Computed values

CrO₃W (P2₁/c)
functional: r²SCAN+U
heat capacity at 50 K and constant volume: 12.0 J/(mol K)
heat capacity at 100 K and constant volume: 36.0 J/(mol K)
heat capacity at 200 K and constant volume: 74.0 J/(mol K)
heat capacity at 298 K and constant volume: 95.0 J/(mol K)
heat capacity at 600 K and constant volume: 115.5 J/(mol K)
heat capacity at 1000 K and constant volume: 121.5 J/(mol K)

KNO₃ phase IV
functional: r²SCAN
heat capacity at 50 K and constant volume: 31.0 J/(mol K)
heat capacity at 100 K and constant volume: 57.5 J/(mol K)
heat capacity at 200 K and constant volume: 73.5 J/(mol K)
heat capacity at 298 K and constant volume: 83.5 J/(mol K)
heat capacity at 600 K and constant volume: 105.0 J/(mol K)
heat capacity at 1000 K and constant volume: 116.0 J/(mol K)
lab value: heat capacity 96.4 J/(mol K) (298.15 K, evaluated compilation)

Rb2PoSe4 (C2/m)
functional: r²SCAN+rVV10
heat capacity at 50 K and constant volume: 98.0 J/(mol K)
heat capacity at 100 K and constant volume: 143.5 J/(mol K)
heat capacity at 200 K and constant volume: 165.2 J/(mol K)
heat capacity at 298 K and constant volume: 170.1 J/(mol K)
heat capacity at 600 K and constant volume: 173.6 J/(mol K)
heat capacity at 1000 K and constant volume: 174.3 J/(mol K)

HfO₂ (Pca2₁)
functional: r²SCAN
heat capacity at 50 K and constant volume: 8.1 J/(mol K)
heat capacity at 100 K and constant volume: 22.2 J/(mol K)
heat capacity at 200 K and constant volume: 44.1 J/(mol K)
heat capacity at 298 K and constant volume: 56.4 J/(mol K)
heat capacity at 600 K and constant volume: 69.0 J/(mol K)
heat capacity at 1000 K and constant volume: 72.6 J/(mol K)
lab value: HfO2 (P21/c): heat capacity 60.3 J/(mol K) (298.15 K, evaluated compilation)

Ba₂FHI₂ (P4̄m2)
functional: r²SCAN+rVV10
heat capacity at 50 K and constant volume: 67.2 J/(mol K)
heat capacity at 100 K and constant volume: 100.8 J/(mol K)
heat capacity at 200 K and constant volume: 120.6 J/(mol K)
heat capacity at 298 K and constant volume: 130.2 J/(mol K)
heat capacity at 600 K and constant volume: 142.8 J/(mol K)
heat capacity at 1000 K and constant volume: 147.0 J/(mol K)

stibioclaudetite (AsO₃Sb)
functional: r²SCAN+rVV10
heat capacity at 50 K and constant volume: 24.5 J/(mol K)
heat capacity at 100 K and constant volume: 48.5 J/(mol K)
heat capacity at 200 K and constant volume: 79.5 J/(mol K)
heat capacity at 298 K and constant volume: 97.0 J/(mol K)
heat capacity at 600 K and constant volume: 116.0 J/(mol K)
heat capacity at 1000 K and constant volume: 121.5 J/(mol K)

BaN₈Si₆ (Imm2)
functional: r²SCAN
heat capacity at 50 K and constant volume: 22 J/(mol K)
heat capacity at 100 K and constant volume: 64 J/(mol K)
heat capacity at 200 K and constant volume: 150 J/(mol K)
heat capacity at 298 K and constant volume: 218 J/(mol K)
heat capacity at 600 K and constant volume: 315 J/(mol K)
heat capacity at 1000 K and constant volume: 350 J/(mol K)

ClLuO₄W (P1̄)
functional: r²SCAN
heat capacity at 50 K and constant volume: 35.7 J/(mol K)
heat capacity at 100 K and constant volume: 77.0 J/(mol K)
heat capacity at 200 K and constant volume: 118.3 J/(mol K)
heat capacity at 298 K and constant volume: 137.2 J/(mol K)
heat capacity at 600 K and constant volume: 161.0 J/(mol K)
heat capacity at 1000 K and constant volume: 169.4 J/(mol K)

MnHfO4 (P2/c)
functional: r²SCAN+U
heat capacity at 50 K and constant volume: 13.8 J/(mol K)
heat capacity at 100 K and constant volume: 37.8 J/(mol K)
heat capacity at 200 K and constant volume: 81.6 J/(mol K)
heat capacity at 298 K and constant volume: 108.0 J/(mol K)
heat capacity at 600 K and constant volume: 136.8 J/(mol K)
heat capacity at 1000 K and constant volume: 144.6 J/(mol K)

OSn (Pmn2₁)
functional: r²SCAN+rVV10
heat capacity at 50 K and constant volume: 12.8 J/(mol K)
heat capacity at 100 K and constant volume: 23.6 J/(mol K)
heat capacity at 200 K and constant volume: 36.4 J/(mol K)
heat capacity at 298 K and constant volume: 42.4 J/(mol K)
heat capacity at 600 K and constant volume: 47.8 J/(mol K)
heat capacity at 1000 K and constant volume: 49.0 J/(mol K)
lab value: OSn (P4/nmm): heat capacity 10.6 cal/(mol K) (298 K)

C₂Sr-II (C2/c)
functional: r²SCAN
heat capacity at 50 K and constant volume: 15.9 J/(mol K)
heat capacity at 100 K and constant volume: 37.5 J/(mol K)
heat capacity at 200 K and constant volume: 56.1 J/(mol K)
heat capacity at 298 K and constant volume: 61.5 J/(mol K)
heat capacity at 600 K and constant volume: 66.9 J/(mol K)
heat capacity at 1000 K and constant volume: 70.5 J/(mol K)

CaGe2O5 (Pbam)
functional: r²SCAN
heat capacity at 50 K and constant volume: 11.2 J/(mol K)
heat capacity at 100 K and constant volume: 45.6 J/(mol K)
heat capacity at 200 K and constant volume: 107.2 J/(mol K)
heat capacity at 298 K and constant volume: 143.2 J/(mol K)
heat capacity at 600 K and constant volume: 181.6 J/(mol K)
heat capacity at 1000 K and constant volume: 192.8 J/(mol K)

LaVO3 (P21/c)
functional: r²SCAN+U
heat capacity at 50 K and constant volume: 16.0 J/(mol K)
heat capacity at 100 K and constant volume: 42.5 J/(mol K)
heat capacity at 200 K and constant volume: 81.5 J/(mol K)
heat capacity at 298 K and constant volume: 100.0 J/(mol K)
heat capacity at 600 K and constant volume: 117.5 J/(mol K)
heat capacity at 1000 K and constant volume: 122.0 J/(mol K)

MgGa2TeO6 (C2/c)
functional: r²SCAN
heat capacity at 50 K and constant volume: 26 J/(mol K)
heat capacity at 100 K and constant volume: 75 J/(mol K)
heat capacity at 200 K and constant volume: 148 J/(mol K)
heat capacity at 298 K and constant volume: 188 J/(mol K)
heat capacity at 600 K and constant volume: 230 J/(mol K)
heat capacity at 1000 K and constant volume: 242 J/(mol K)

Al₂Ca₅Sb₆ (Pbam)
functional: r²SCAN+rVV10
heat capacity at 50 K and constant volume: 118 J/(mol K)
heat capacity at 100 K and constant volume: 225 J/(mol K)
heat capacity at 200 K and constant volume: 291 J/(mol K)
heat capacity at 298 K and constant volume: 308 J/(mol K)
heat capacity at 600 K and constant volume: 320 J/(mol K)
heat capacity at 1000 K and constant volume: 322 J/(mol K)

Fe₆Ga₆Sc (Immm)
functional: r²SCAN
heat capacity at 50 K and constant volume: 65 J/(mol K)
heat capacity at 100 K and constant volume: 179 J/(mol K)
heat capacity at 200 K and constant volume: 273 J/(mol K)
heat capacity at 298 K and constant volume: 300 J/(mol K)
heat capacity at 600 K and constant volume: 318 J/(mol K)
heat capacity at 1000 K and constant volume: 322 J/(mol K)

AsO₄Rb₃ (Pnma)
functional: r²SCAN
heat capacity at 50 K and constant volume: 71.2 J/(mol K)
heat capacity at 100 K and constant volume: 112.8 J/(mol K)
heat capacity at 200 K and constant volume: 147.2 J/(mol K)
heat capacity at 298 K and constant volume: 165.6 J/(mol K)
heat capacity at 600 K and constant volume: 188.0 J/(mol K)
heat capacity at 1000 K and constant volume: 195.2 J/(mol K)

CdCl₃Rb (Pnma)
functional: r²SCAN+rVV10
heat capacity at 50 K and constant volume: 53.0 J/(mol K)
heat capacity at 100 K and constant volume: 92.5 J/(mol K)
heat capacity at 200 K and constant volume: 114.5 J/(mol K)
heat capacity at 298 K and constant volume: 120.0 J/(mol K)
heat capacity at 600 K and constant volume: 123.5 J/(mol K)
heat capacity at 1000 K and constant volume: 124.5 J/(mol K)

Cr₃GaTe₈V (R3m)
functional: r²SCAN+rVV10
heat capacity at 50 K and constant volume: 129 J/(mol K)
heat capacity at 100 K and constant volume: 233 J/(mol K)
heat capacity at 200 K and constant volume: 295 J/(mol K)
heat capacity at 298 K and constant volume: 311 J/(mol K)
heat capacity at 600 K and constant volume: 321 J/(mol K)
heat capacity at 1000 K and constant volume: 322 J/(mol K)

O₃Y₂ (R3̄c)
functional: r²SCAN
heat capacity at 50 K and constant volume: 13.0 J/(mol K)
heat capacity at 100 K and constant volume: 41.5 J/(mol K)
heat capacity at 200 K and constant volume: 83.0 J/(mol K)
heat capacity at 298 K and constant volume: 101.5 J/(mol K)
heat capacity at 600 K and constant volume: 118.0 J/(mol K)
heat capacity at 1000 K and constant volume: 122.0 J/(mol K)
lab value: O3Y2 (Ia-3): heat capacity 102.8 J/(mol K) (300 K)

Gd3Ga5O12 (Ia-3d)
functional: r²SCAN
heat capacity at 50 K and constant volume: 54 J/(mol K)
heat capacity at 100 K and constant volume: 154 J/(mol K)
heat capacity at 200 K and constant volume: 304 J/(mol K)
heat capacity at 298 K and constant volume: 384 J/(mol K)
heat capacity at 600 K and constant volume: 464 J/(mol K)
heat capacity at 1000 K and constant volume: 486 J/(mol K)
lab value: heat capacity 374 J/(mol K) (garnet, undoped, approximate)

half-Heusler NbRuSb (F4̄3m)
functional: r²SCAN
heat capacity at 50 K and constant volume: 15.6 J/(mol K)
heat capacity at 100 K and constant volume: 43.8 J/(mol K)
heat capacity at 200 K and constant volume: 64.5 J/(mol K)
heat capacity at 298 K and constant volume: 69.9 J/(mol K)
heat capacity at 600 K and constant volume: 73.5 J/(mol K)
heat capacity at 1000 K and constant volume: 74.4 J/(mol K)

BaCaSc2F10 (I4/mmm)
functional: r²SCAN
heat capacity at 50 K and constant volume: 46 J/(mol K)
heat capacity at 100 K and constant volume: 134 J/(mol K)
heat capacity at 200 K and constant volume: 251 J/(mol K)
heat capacity at 298 K and constant volume: 297 J/(mol K)
heat capacity at 600 K and constant volume: 335 J/(mol K)
heat capacity at 1000 K and constant volume: 344 J/(mol K)

MnRh (Pm-3m)
functional: r²SCAN
heat capacity at 50 K and constant volume: 12.2 J/(mol K)
heat capacity at 100 K and constant volume: 30.4 J/(mol K)
heat capacity at 200 K and constant volume: 43.4 J/(mol K)
heat capacity at 298 K and constant volume: 46.8 J/(mol K)
heat capacity at 600 K and constant volume: 49.0 J/(mol K)
heat capacity at 1000 K and constant volume: 49.6 J/(mol K)

Cu₃O₁₂Ru₄Sr (Im3̄)
functional: r²SCAN
heat capacity at 50 K and constant volume: 38 J/(mol K)
heat capacity at 100 K and constant volume: 142 J/(mol K)
heat capacity at 200 K and constant volume: 302 J/(mol K)
heat capacity at 298 K and constant volume: 386 J/(mol K)
heat capacity at 600 K and constant volume: 466 J/(mol K)
heat capacity at 1000 K and constant volume: 486 J/(mol K)

perovskite CaS₃Zr
functional: r²SCAN
heat capacity at 50 K and constant volume: 28.5 J/(mol K)
heat capacity at 100 K and constant volume: 69.5 J/(mol K)
heat capacity at 200 K and constant volume: 104.0 J/(mol K)
heat capacity at 298 K and constant volume: 114.5 J/(mol K)
heat capacity at 600 K and constant volume: 122.0 J/(mol K)
heat capacity at 1000 K and constant volume: 123.5 J/(mol K)

β-CSi
functional: r²SCAN
heat capacity at 50 K and constant volume: 0.4 J/(mol K)
heat capacity at 100 K and constant volume: 4.2 J/(mol K)
heat capacity at 200 K and constant volume: 16.0 J/(mol K)
heat capacity at 298 K and constant volume: 26.4 J/(mol K)
heat capacity at 600 K and constant volume: 41.4 J/(mol K)
heat capacity at 1000 K and constant volume: 46.6 J/(mol K)
lab value: heat capacity 26.8 J/(mol K) (β, 298.15 K)

B₂LaO₆Rh (R3̄)
functional: r²SCAN
heat capacity at 50 K and constant volume: 27 J/(mol K)
heat capacity at 100 K and constant volume: 67 J/(mol K)
heat capacity at 200 K and constant volume: 123 J/(mol K)
heat capacity at 298 K and constant volume: 158 J/(mol K)
heat capacity at 600 K and constant volume: 212 J/(mol K)
heat capacity at 1000 K and constant volume: 234 J/(mol K)

Bi₁₂MnO₂₀ (C2)
functional: r²SCAN+U
heat capacity at 50 K and constant volume: 221 J/(mol K)
heat capacity at 100 K and constant volume: 396 J/(mol K)
heat capacity at 200 K and constant volume: 597 J/(mol K)
heat capacity at 298 K and constant volume: 693 J/(mol K)
heat capacity at 600 K and constant volume: 785 J/(mol K)
heat capacity at 1000 K and constant volume: 808 J/(mol K)

CsO₂PS (P1̄)
functional: r²SCAN+rVV10
heat capacity at 50 K and constant volume: 35.5 J/(mol K)
heat capacity at 100 K and constant volume: 55.5 J/(mol K)
heat capacity at 200 K and constant volume: 79.0 J/(mol K)
heat capacity at 298 K and constant volume: 93.0 J/(mol K)
heat capacity at 600 K and constant volume: 112.5 J/(mol K)
heat capacity at 1000 K and constant volume: 119.5 J/(mol K)

MgPTe₃ (C2/m)
functional: r²SCAN+rVV10
heat capacity at 50 K and constant volume: 51.5 J/(mol K)
heat capacity at 100 K and constant volume: 83.0 J/(mol K)
heat capacity at 200 K and constant volume: 108.0 J/(mol K)
heat capacity at 298 K and constant volume: 116.0 J/(mol K)
heat capacity at 600 K and constant volume: 122.5 J/(mol K)
heat capacity at 1000 K and constant volume: 124.0 J/(mol K)

Cs2MoSe4 (Pnma)
functional: r²SCAN+rVV10
heat capacity at 50 K and constant volume: 100.1 J/(mol K)
heat capacity at 100 K and constant volume: 134.4 J/(mol K)
heat capacity at 200 K and constant volume: 158.9 J/(mol K)
heat capacity at 298 K and constant volume: 166.6 J/(mol K)
heat capacity at 600 K and constant volume: 172.2 J/(mol K)
heat capacity at 1000 K and constant volume: 173.6 J/(mol K)